[DD-RSH-CAM] BaAl2(P2O7)2 in P-1, O vacancy, site 2i at 0.07 0.68 0.26: transition level (2+/0) above Ev = 4.61 eV, transition level (2+/0) below Ec = 5.67 eV, transition level (0/2-) above Ev = 8.77 eV, transition level (0/2-) below Ec = 1.51 eV
[DFT (LDA)] chalcopyrite copper gallium sulfide (remark: of the electrons alone, at long wavelengths): real part of the refractive index = 2.97, n_max − n_min = 0.000499 [measured: refractive index 2.67 (chalcopyrite), size of the birefringence 0.0057 (ne < no)]
[DFT (r2SCAN)] Al₂Au₄Mg₃ in C2/m, monoclinic: volume = 18 A^3/atom
[r2SCAN shifted to the HSE06 gap] B₂CaO₆Ru in R3̄, rhombohedral: long-wavelength index of refraction = 2.02, high-frequency relative permittivity = 4.08, refractive index at 589 nm = 2.19, Δn (long-wavelength limit) = 0.201, birefringence Δn at 589 nm = 0.329, direct absorption edge (α = 1 μm⁻¹) = 2.21 eV
[hybrid DFT (HSE06)] LiCoPO₄ (lithium cobalt phosphate) in C2/c, monoclinic: theoretical direct gap Eg^dir = 4.61 eV [measured: LiCoPO4 (Pnma): optical gap 4.6 eV (powder, main absorption edge in diffuse reflectance)]
[r2SCAN+rVV10] Sr₂Si(100) on InSb(110): work of separation W_sep = 1.23 J/m², shortest nearest-neighbor distance across the interface = 2.50 Å, dipole potential step across the interface = -2.24 eV
[DFT (r2SCAN)] C₂NTi₃ (103) in Immm, orthorhombic: surface energy per unit area = 1.6 J/m²
[DFT (r2SCAN)] AcFeN₂ in P3₁21, trigonal: main component Vzz of the EFG tensor at Fe = -5.60 ×10²¹ V/m², Fe quadrupolar asymmetry parameter ηQ = 0.06, main component Vzz of the EFG tensor at Ac = 19.7 ×10²¹ V/m², Ac quadrupolar asymmetry parameter ηQ = 0.54, main component Vzz of the EFG tensor at N = 1.59 ×10²¹ V/m², N quadrupolar asymmetry parameter ηQ = 0.42
[rigid-ion Morse (force field)] BaTiO3 in Amm2 (remark: doubtful): volume = 13 A^3/atom [measured: volume 12.87 Å³/atom (diffraction)]
[DFT (r2SCAN)] Sb₂O₅ (antimony pentoxide) in C2/c, monoclinic: electron effective mass perpendicular to the bc plane = 0.25 m_0, electron effective mass along [010] = 0.26 m_0, electron m* (∥ c) = 0.29 m_0
[r2SCAN+U] CoGe(BO3)2 in R-3, at 600 K: κL,a = 10 W/mK, lattice contribution to the b-axis thermal conductivity = 10 W/mK, κL along c = 7.1 W/mK
[DFT-PBEsol] Ge₂TiV₂W in P4mm, tetragonal: density of electronic states g(E) within roughly 0.2 eV on either side of the Fermi level = 0.586 states/eV per atom
[SOGGA11] CrMnV₂ in Fm3̄m, cubic: volume = 13 A^3/atom
[r2SCAN+rVV10] RbCdAuS2 in Pcca, at 300 K: median mean free path Λ of thermal energy carriers = 6.8 nm, median heat-carrier speed = 1.2 km/s, τ_median of heat-conducting phonons = 5.8 ps
[SevenNet-l3i5 (machine-learned potential)] pyrochlore gadolinium stannate: volume = 13 A^3/atom
[PBEsol+DMFT] CoFe₅MnNi in Immm, orthorhombic: long-time d-shell moment in the paramagnet (maximum over sites) = 2.194 μ_B, max. instantaneous d moment = 2.841 μ_B